DFT results

We ran DFT-r2SCAN on orthorhombic AlCuPd2Mg2Y3 [#38] and found that its abs(CQ) for Pd is 179 MHz, its highest Pd NQR frequency is 48.0 MHz, its electric field gradient (EFG) Vzz at copper nuclei is 0.81 ×10²¹ V/m², its electric field gradient asymmetry η at the copper nucleus is 0.16, its abs(CQ) for Cu is 4.33 MHz and its highest Cu NQR frequency is 2.17 MHz.

In experiments on Lu3Al5O12 (Ia-3d), the optical gap is 7.28 eV (8 K, host exciton peak). We ran DFT-HSE06 on Lu3Al5O12 [Ia-3d] and found that its calculated Eg is 6.64 eV.